At the DFT (r2SCAN) level, Ni5Pt (Amm2) shows a mean Bader basin volume (Ni) of 10.7 Å³ and a mean Bader basin volume (Pt) of 16.0 Å³. At the HSE06 + SOC level, free carriers (electrons) in GeF2 (Pnma) shows a Seebeck coefficient at 300 K (doping 1e+18 per cm³) of -551 μV/K, a Seebeck coefficient at 300 K (doping 1e+19 per cm³) of -354 μV/K, a Seebeck coefficient at 300 K (doping 1e+20 per cm³) of -169 μV/K and a Seebeck coefficient at 300 K (doping 1e+21 per cm³) of -46 μV/K. According to r2SCAN + SOC, AuAlTe (C2/m) (remark: The undoped crystal's own electrons and holes change the coefficient by 10 μV/K or more up to 10²⁰ per cm³ at 300 K, up to 10²⁰ at 600 K and up to 10²⁰ at 900 K, and the second set's often at heavier doping and lower temperature too. Those values, of which some even have their sign reversed, hang on the overlap, and on giving electrons and holes the same relaxation time. r2SCAN can close a real gap. HSE06 gives these bands no gap) has a undoped conductivity over relaxation time (best conducting, 300 K) of 55 ×10¹⁸ per Ω m s, a undoped conductivity over relaxation time (best conducting, 600 K) of 60 ×10¹⁸ per Ω m s, a undoped conductivity over relaxation time (best conducting, 900 K) of 69 ×10¹⁸ per Ω m s, a undoped conductivity over relaxation time (second, 300 K) of 55 ×10¹⁸ per Ω m s, a undoped conductivity over relaxation time (second, 600 K) of 58 ×10¹⁸ per Ω m s and a undoped conductivity over relaxation time (second, 900 K) of 65 ×10¹⁸ per Ω m s. At the HSE06+BSE level, ScAl4N5 (Immm) shows a binding energy of the lowest direct exciton of 0.309 eV, an energy of the lowest bright exciton of 3.108 eV, a reflectance at 589 nm of 17.06 % and a refractive index at 589 nm of 2.407. Measurements on Al0.8Sc0.2N (wurtzite, P63mc) find a refractive index of 2.124 (film, at 1550 nm, in the basal plane, prism coupling). At the DFT (r2SCAN) level, DyTiGe (P4/nmm) shows a unscreened plasma energy of free electrons of 2.81 eV, a least unscreened plasma energy over polarisations of 1.74 eV, a lowest plasmon of 15.71 eV, a sunlight absorbed by an opaque piece of 53 %, a daylight through a 10 nm film of 25 % and a width of hyperbolic range of 0.00 eV. At the DFT (r2SCAN) level, NdTiGe (P4/nmm) shows a states at the Fermi level per eV per atom of its element (Nd 5d) of 0.73, a states at the Fermi level per eV per atom of its element (Ti 3d) of 1.10, a states at the Fermi level per eV per atom of its element (Ge 4s) of 0.012 and a states at the Fermi level per eV per atom of its element (Ge 4p) of 0.16. According to r2SCAN+rVV10, Na3Mn2Se4 (C2/c) has an electrons per atom (filled shells, Mn 3d) of 5.4, a band centre from the valence band top (filled shells, Mn 3d) of -2.60 eV, an electrons per atom (filled shells, Se 4p) of 5.0 and a band centre from the valence band top (filled shells, Se 4p) of -2.16 eV. According to DFT (LDA), In2GeO (I-42d) (remark: doubtful: it includes the strain energy of another functional's geometry) has a formation energy of -0.57 eV/atom. According to r2SCAN+rVV10, Sn2GeO6 (P321) has a volume of 10.9 Å³/atom. At the DFT (r2SCAN) level, Pb2AlNbO6 (Fm-3m) shows a bulk modulus of 190 GPa. According to r2SCAN+U, Ca2FeIrO6 (P21/c) has an elastic constant (C46) of -5.0 GPa. At the SevenNet-l3i5 (machine-learned potential) level, Sc4ZrTi6Mn5P8 (Cmm2) shows a highest zone-centre vibration of the computed cell of 403.8 cm⁻¹ and an energy of mixing from Sc2Zr3Ti3P4 and Sc2Ti3Mn3P4 in the Pmm2 structure of -23.04 meV/atom. At the r2SCAN+rVV10 level, InAlS2 (C2/m) shows an electron mass (at 12° from a) of 0.14 m_e, an electron mass (along b) of 0.39 m_e and an electron mass (at 12° from the normal to the ab plane) of 1.9 m_e. At the DFT (r2SCAN) level, Fe4Co (Fmmm) shows a resistivity times mean free path along worst axis of 10.8 ×10⁻¹⁶ Ω m² and a spin polarisation of current of 61 %. According to r2SCAN + SOC, SrVO2(SeO3)F (Pbca) has a valence spin splitting of 0.00 meV, a valence spin splitting coefficient α of 0.00 eV Å, a conduction spin splitting of 0.00 meV and a conduction spin splitting coefficient α of 0.00 eV Å. According to DFT (r2SCAN), GaAl4Sb5 (Imm2) has a lattice thermal conductivity in its best direction at 300 K by the Boltzmann equation in r2SCAN of 43.37 W/(m K). At the r2SCAN+rVV10 level, InGaTeSe (P3m1) shows an energy above hull of 97 meV/atom, a cohesive energy of 3.18 eV/atom, a density of 5.43 g/cm³ and a formation energy with spin-orbit coupling of -0.459 eV/atom. According to DFT (r2SCAN), Ni14ZnSn (P4/mmm) has an electrons per atom (filled shells, Ni 3d) of 8.8, a band centre from the Fermi level (filled shells, Ni 3d) of -2.20 eV, an electrons per atom (filled shells, Zn 3d) of 10, a band centre from the Fermi level (filled shells, Zn 3d) of -7.33 eV, an electrons per atom (filled shells, Sn 5s) of 1.4 and a band centre from the Fermi level (filled shells, Sn 5s) of -9.08 eV. According to DFT (r2SCAN), Pd2AgAu5 (Pbam) has a resistivity times mean free path along worst axis of 12.6 ×10⁻¹⁶ Ω m². At the DD-RSH-CAM with spin-orbit coupling level, BaSrV4N8 (P-31m) shows a calculated excess of the least direct gap over the band gap by DD-RSH-CAM of 0.11 eV. According to r2SCAN+rVV10 and PBEsol+U, MgMnTe2 (P-4m2) has a largest shear thickness coupling k2 of 1.0 %, a largest clamped film e31f of 0.12 C/m² and a largest harvesting figure of 0.2 GPa. At the DFT (r2SCAN) level, Sc2NbZn6 (P6/mmm) shows a states at the Fermi level of 0.51 per eV per atom. At the r2SCAN+rVV10 level, C16H24Mn3N22O10 (P-1) shows a hole mass (along a) of 17 m_e. According to DFT (r2SCAN), Ra3Rh2H12 (P-3m1) has an electron effective mass of 1.10 m_e. At the DFT (r2SCAN) level, ω-Hf shows a plasma energy of 3.5 eV, a root mean square Fermi speed of 0.41 ×10⁶ m/s, a states of both spins at Fermi level of 0.62 per eV per atom, an electron phonon coupling lambda of 0.37, a transport electron phonon coupling of 0.37 and a phonon energy below which half of the transport coupling lies of 12 meV. Experimentally, Hf (P63/mmc) has an electron–phonon coupling constant of 0.34 (empirical, from tunnelling, Tc and specific heat). At the r2SCAN+rVV10 level, CaY2Bi2 (P4/mbm) shows a permittivity at 633 nm (ε1) of 6.7 and a permittivity at 633 nm (ε2) of 12. According to hybrid DFT (HSE06), KC4O3N2H4I (P21/c) has a calculated least direct gap of 4.04 eV. At the WC level, MgZnCdSe2Te (Cm) shows an energy of mixing from MgZn2Se2Te and MgCd2Se2Te in the P3m1 structure of 0.018 meV/atom. According to DFT (r2SCAN), Hf6ZnSb2 (P-62m) has a field gradient Vzz (Zn) of -5.77 ×10²¹ V/m², a field gradient's asymmetry (Zn) of 0.00, a quadrupole coupling size (Zn) of 17.0 MHz, a highest NQR line (Zn) of 5.11 MHz, a field gradient Vzz (Sb) of 2.30 ×10²¹ V/m² and a field gradient's asymmetry (Sb) of 0.00. According to r2SCAN+rVV10, C6H9ClCuN2O4 (P-1) has a field gradient Vzz (Cu) of -11.3 ×10²¹ V/m², a field gradient's asymmetry (Cu) of 0.18, a quadrupole coupling size (Cu) of 60.3 MHz, a highest NQR line (Cu) of 30.3 MHz, a field gradient Vzz (Cl) of 12.1 ×10²¹ V/m² and a field gradient's asymmetry (Cl) of 0.62. At the r2SCAN+rVV10 level, InSe (C2/m) shows a formation energy of -0.62 eV/atom. When InSe (phase not stated) is measured, the formation enthalpy is -118 kJ/mol (powder, 298.15 K, uncertainty 13 kJ/mol, auxiliary data not documented, oxygen combustion calorimetry). According to DFT (r2SCAN), LiP (P21/c) has a formation energy of -0.61 eV/atom.